[HSE06 hybrid DFT] K₂ZnTe₂ [Ibam]: calculated min. direct gap = 3.00 eV, calculated fundamental gap including spin–orbit effects = 2.66 eV [measured: band gap 3.0 eV (powder, optical)]
[GW (G₀W₀@HSE06)] Zn₂Sn₂Sb₃As [C2]: calculated min. direct gap = 0.51 eV, VBM quasiparticle weight Z = 0.75, Z factor at the conduction band edge = 0.76
[GW (G₀W₀@r2SCAN)] Zn2VO4 [Imma]: calculated min. direct gap = 1.66 eV, calculated fundamental gap including spin–orbit effects = 1.64 eV, VBM quasiparticle weight Z = 0.68, Z factor at the conduction band edge = 0.67
[r2SCAN meta-GGA] spodiosite-type Ca₂(PO₄)Cl: calculated min. direct gap = 6.17 eV
[HSE06+D3] Ag₂ZnSiTe₄ [I-4]: calculated min. direct gap = 1.73 eV, calculated fundamental gap including spin–orbit effects = 1.52 eV, volumetric mass density = 5.98 g/cm^3, formation energy with respect to competing phases = 5 meV atom⁻¹
[HSE06+D3] lead telluride [Cmcm]: calculated min. direct gap = 1.22 eV, calculated fundamental gap including spin–orbit effects = 0.11 eV, volumetric mass density = 8.80 g/cm^3, formation energy with respect to competing phases = 45 meV atom⁻¹ [measured: PbTe (Fm-3m): density 8.16 g/cm³ (300 K); PbTe (phase not stated): band gap 0.31 eV (298 K, direct, at L point); PbTe (rocksalt, Fm-3m): smallest direct gap 0.32 eV (300 K, direct)]
[HSEsol] SrPbCl2F2 [P4mm]: calculated min. direct gap = 5.24 eV, calculated fundamental gap including spin–orbit effects = 4.68 eV, volumetric mass density = 5.75 g/cm^3, formation energy with respect to competing phases = 16 meV atom⁻¹
[r2SCAN+rVV10] CaMgTe₂ [P-3m1]: calculated min. direct gap = 2.80 eV
[HSE06 hybrid DFT] LaBi3Ni4O12 [P1]: calculated min. direct gap = 1.77 eV, calculated fundamental gap including spin–orbit effects = 1.62 eV
[HSE06 hybrid DFT] Ca3Ga4O9 [Cmm2]: calculated min. direct gap = 4.43 eV
[HSE06 hybrid DFT] RbNa₂AsS₄ [I-42m]: calculated min. direct gap = 3.21 eV, calculated fundamental gap including spin–orbit effects = 3.20 eV
[HSE06 hybrid DFT] CaAg₂O₄ [I4₁/a]: calculated min. direct gap = 2.60 eV